Simulation summary

Q: What does DFT (LDA) give for alpha-SnO (space group P4/nmm) (+2.4% uniaxial strain along [110])?
A: The theoretical smallest valence-to-conduction band gap at the same k-point is 1.865 eV.
In experiments on unstrained SnO (P4/nmm), the smallest direct gap is 2.27 eV.

Q: What does evGW@r2SCAN give for CuNCO (space group P21/m) (ε_biax = +1.5% in the (001) plane)?
A: The theoretical smallest valence-to-conduction band gap at the same k-point is 5.830 eV.

Task: estimate the DFT-HSE06 result for CoCsC4O4 (space group I-4) (ε_biax = -1% in the (001) plane).
Answer: theoretical smallest valence-to-conduction band gap at the same k-point 5.184 eV

Task: estimate the HISS result for AlGa2B2N5 (space group Imm2) (P = 4 GPa).
Answer: theoretical smallest valence-to-conduction band gap at the same k-point 4.978 eV

Q: What does AK13 give for HfO2 (space group P42/nmc) (uniaxial strain ε = -0.8% along [110])?
A: The theoretical smallest valence-to-conduction band gap at the same k-point is 5.484 eV.
Experimentally, unstrained HfO2 (phase not stated) has a smallest direct gap of 5.9 eV.

Task: estimate the DFT-r2SCAN result for PtLi2O3 (space group C2/m) (+2.25% axial strain along [100] at fixed cross-section).
Answer: theoretical smallest valence-to-conduction band gap at the same k-point 2.414 eV
When unstrained PtLi2O3 (C2/m) is measured, the band gap is 2.3 eV (UV-visible reflectance).

Task: estimate the HSE06+D3 result for Ta2Se5 (space group Pmmn) ((001) biaxial strain, ε_∥ = -3%, ε_⊥ = 0).
Answer: theoretical smallest valence-to-conduction band gap at the same k-point 1.149 eV, harmonic mean of the directional hole effective masses 0.562 m_0, strain energy per atom 14.98 meV/atom and ⟨σ_∥⟩ (tension positive) -2.343 GPa

Q: What does MS-PBEl give for AlPO2Se2 (space group P1)?
A: The theoretical smallest valence-to-conduction band gap at the same k-point is 3.297 eV.

Task: estimate the evGW0@r2SCAN result for HgMg4Se2Te3 (space group R3m) (+1.6% uniaxial strain along [11-20]).
Answer: theoretical smallest valence-to-conduction band gap at the same k-point 1.801 eV

Q: What does r2SCAN+D4 give for Bi2Na2O2SSe (space group P4mm) (uniaxial strain ε = +1.5% along [001])?
A: The theoretical smallest valence-to-conduction band gap at the same k-point is 1.760 eV.

Q: What does HSE06+D3(BJ) give for Y4O4I3Br (space group Cm)?
A: The theoretical smallest valence-to-conduction band gap at the same k-point is 4.418 eV.

Q: What does DD-RSH-CAM give for TiSb2O6F2 (space group P-3m1)?
A: The theoretical smallest valence-to-conduction band gap at the same k-point is 4.620 eV.

Q: What does DFT-HSE06 give for HgCu2GeS2Te2 (space group Fmm2) (ε_biax = -0.8% in the (010) plane) (remark: doubtful)?
A: The theoretical smallest valence-to-conduction band gap at the same k-point is 0.635 eV.

Task: estimate the DFT-HSE06 result for elpasolite YbNaCs2Cl6 (ε_biax = +2.4% in the (001) plane) (remark: 4f levels left out).
Answer: theoretical smallest valence-to-conduction band gap at the same k-point 6.629 eV and ⟨σ_∥⟩ (tension positive) 0.819 GPa

Q: What does DFT-PBEsol give for Zn3BeS3Se (space group Cm)?
A: The theoretical smallest valence-to-conduction band gap at the same k-point is 2.281 eV.

Task: estimate the r2SCANh result for SiBr3 (space group R-3) (P = 4 GPa).
Answer: theoretical smallest valence-to-conduction band gap at the same k-point 5.219 eV

Task: estimate the PBEsol0 result for C7H3F2N (space group P21/m) (P = 3 GPa).
Answer: theoretical smallest valence-to-conduction band gap at the same k-point 4.986 eV

Task: estimate the GFN1-xTB (tight binding) result for TiO2(B) (space group C2/m).
Answer: theoretical smallest valence-to-conduction band gap at the same k-point 2.125 eV
In the lab, TiO2 (anatase, I41/amd) shows a smallest direct gap of 3.5 eV.

Task: estimate the DFT-HSE06 result for Y2SeO6 (space group I-42m).
Answer: theoretical smallest valence-to-conduction band gap at the same k-point 5.703 eV

Task: estimate the r2SCAN+D3(BJ) result for a two-dimensional crystal of SrH2S2 (parallel-stacked bilayer, H on top of S).
Answer: theoretical smallest valence-to-conduction band gap at the same k-point 4.444 eV

Q: What does DFT-HSE06 give for ordered Mg0.25Zn0.75Se0.75Te0.25 (space group R3m)?
A: The theoretical smallest valence-to-conduction band gap at the same k-point is 1.630 eV and the harmonic mean of the directional hole effective masses is 0.315 m_0.

Task: estimate the DFT (LDA) result for C10H12P2O4 (space group P-1) (P = 2 GPa).
Answer: theoretical smallest valence-to-conduction band gap at the same k-point 3.385 eV

Task: estimate the r2SCAN+D3(BJ)-ATM result for Ca3GeO (space group Imma) (+2% axial strain along [100] at fixed cross-section).
Answer: theoretical smallest valence-to-conduction band gap at the same k-point 0.321 eV
As measured, Ca3GeO (Imma) has an optical gap of 0.8 eV (from a Tauc plot for a direct gap, at room temperature, by diffuse reflectance, on a pressed powder).

Q: What does DFT-HSE06 give for ordered In0.5Ga0.25Al0.25N (space group Amm2) (+1% axial strain along [100] at fixed cross-section)?
A: The theoretical smallest valence-to-conduction band gap at the same k-point is 1.829 eV, the optical transition energy (median) is 7.975 eV, the strain energy per atom is 1.218 meV/atom and the uniaxial stress (tension positive) is 3.094 GPa.

Q: What does DD-r2SCANH give for Mg2C (space group Fm-3m)?
A: The theoretical smallest valence-to-conduction band gap at the same k-point is 2.604 eV.

Q: What does GW (G0W0 from r2SCAN) give for PdY4O7 (space group C2/m)?
A: The theoretical smallest valence-to-conduction band gap at the same k-point is 3.082 eV.

Task: estimate the vdW-DF2 result for Sn2Sb2Te5 (space group P-3m1).
Answer: theoretical smallest valence-to-conduction band gap at the same k-point 0.353 eV

Q: What does DFT-HSE06 give for LuTaO4 (space group I41/a)?
A: The theoretical smallest valence-to-conduction band gap at the same k-point is 6.057 eV.

Task: estimate the HSE06+D3(BJ) result for C3H3BrN2S3 (space group P21/m) ((001) biaxial strain, ε_∥ = -1.5%, ε_⊥ = 0).
Answer: theoretical smallest valence-to-conduction band gap at the same k-point 2.306 eV

Q: What does DD-r2SCANH give for XeF4 (space group I4/m) (P = 4 GPa)?
A: The theoretical smallest valence-to-conduction band gap at the same k-point is 7.103 eV.

Task: estimate the HISS result for the (100) surface of Rb2NiAs2 (space group Cmcm) (13.5 Å film).
Answer: theoretical smallest valence-to-conduction band gap at the same k-point 1.054 eV

Task: estimate the TASK result for cubic double perovskite NbAlSr2O6 (ε_biax = +1% in the (001) plane).
Answer: theoretical smallest valence-to-conduction band gap at the same k-point 3.859 eV